Calculated properties

Crystal; Space group; System; lab value; Functional; Remark; Result
La6RhAu2C; P21/c; -; -; DFT (r2SCAN); -; product of resistivity and electron mean free path along the least favourable axis 33.7 ×10⁻¹⁶ Ω m²
WMo3S8; P-6m2; S vacancy, site 2h at 1/3 2/3 0.44; -; r²SCAN+rVV10 with HSE06 band edges; -; "number of unpaired electrons in the 0 charge state 0.00; number of unpaired electrons in the -1 charge state 1"
AlCa2F8In; P2/m; -; -; hybrid DFT (HSE06); -; calculated E_gap 3.13 eV
CHO; P-1; -; -; DFT (r2SCAN); -; Eg (r2SCAN, no SOC) 3.45 eV
SnGe3S4; Pm; -; -; rVV10; -; softest optical mode frequency at q = 0 (negative if unstable) 40.69 cm-1
Er2InNi2; Cmmm; -; -; DFT (r2SCAN); 4f levels left out; calculated E_gap 0.00 eV
monolayer SnO on ZrSiTe; -; -; -; r²SCAN+rVV10; -; "unrelaxed W_sep 0.397 J m⁻²; interface distance d 2.807 angstrom; work function Φ of the contact 4.858 eV; ΔE_vac on adding the sheet -0.598 eV"
FNTh; R-3m; +2.25% biaxial strain parallel to (0001); unstrained FNTh (R-3m): band gap 3.0 eV (approximate experimental value); DD-RSH-CAM; -; calculated direct band gap 4.256 eV
TlCrGeTe3; P21/m; -; -; r²SCAN+rVV10; -; "Vzz(Ge) -5.34 ×10²¹ V/m²; EFG asymmetry parameter η at the Ge site 0.04; magnitude of the Ge quadrupole coupling constant 25.3 MHz; highest zero-field quadrupole resonance frequency of the Ge nuclei 4.22 MHz"
Fe2Mo3O12; Pbcn; -; -; r²SCAN+U shifted to the HSE06 gap; -; "refractive index n (λ → ∞) 1.98; clamped-ion dielectric permittivity ε(∞) 3.91; refractive index at 589 nm 2.05; long-wavelength birefringence 0.017; birefringence Δn at 589 nm 0.021; Vd 18"
Co2Si2V; I4/mmm; -; -; hybrid DFT (HSE06); doubtful: a missing or small moment may come from starting with too little spin, or none; B0 213 GPa
AgAsCaO4; I-4; -; -; DFT (r2SCAN); has imaginary modes; "most imaginary phonon frequency -20 cm-1; ω_max 854 cm-1; maximum ωLO(Γ) 854 cm-1"
InS2Sc; R-3m; point defect V_S; -; hybrid DFT (HSE06); -; "charge-state transition level (2+/0) referenced to the VBM 0.61 eV; charge-state transition level (2+/0) under the CBM 0.23 eV"
InPd5Y12; Immm; -; -; DFT (r2SCAN); -; density of states at the Fermi energy 0.79 per eV per atom
CaIr6Si4; P-6m2; -; -; DFT (r2SCAN); -; "mean Bader basin volume V_Bader of Ca 11.8 Å3; mean Bader basin volume V_Bader of Ir 18.8 Å3; mean Bader basin volume V_Bader of Si 9.1 Å3"
AsRh2Sb; Pmc2_1; -; -; DFT (r2SCAN); -; "real part of the dielectric function at 633 nm 7.8; ε2 at 633 nm 22"